DFT results

BaVS3 (Cmc21) was studied in r2SCAN meta-GGA, where its cell volume per atom equals 23.3 Å3/atom. Experimentally, it has a volume of 21.73 Å³/atom (diffraction).
Within PET-OMat-S (machine-learned potential), cristobalite-type BAsO4 (at 9 GPa) is found to have a cell volume per atom of 10.5 Å3/atom. As measured, BAsO4 (I-4) at ambient pressure has a volume of 11.26 Å³/atom (diffraction).
tetragonal VAg2KO4 (I-42m) was studied in r2SCAN meta-GGA, where its cell volume per atom equals 15.2 Å3/atom.
B2 RhMg was studied in DFT-LDA, where its cell volume per atom equals 14.2 Å3/atom. Experimentally, it has a volume of 14.88 Å³/atom (diffraction).